Simulation summary

## L12 PtFe3
HSE06+D3 results
Fe spin moment: 3.31 μB
Pt spin moment: 0.29 μB
observed: ordered moment = 2.7 μB (for Fe), ordered moment = 0.5 μB (ordered fcc, for Pt)

## PbFeO4B (Pnma)
r²SCAN+U results
Fe spin moment: 3.95 μB

## chalcopyrite AgFeSe2 (I-42d)
PBEsol results
Fe spin moment: 2.93 μB

## triiron phosphide (I-4)
OFR2 results
Fe spin moment: 2.28 μB
observed: ordered moment = 1.25 μB (for Fe, neutron diffraction)

## iron(II) bromide (P-3m1)
r2SCAN results
Fe spin moment: 3.55 μB
observed: ordered moment = 4.4 μB (hexagonal, for Fe, neutron diffraction)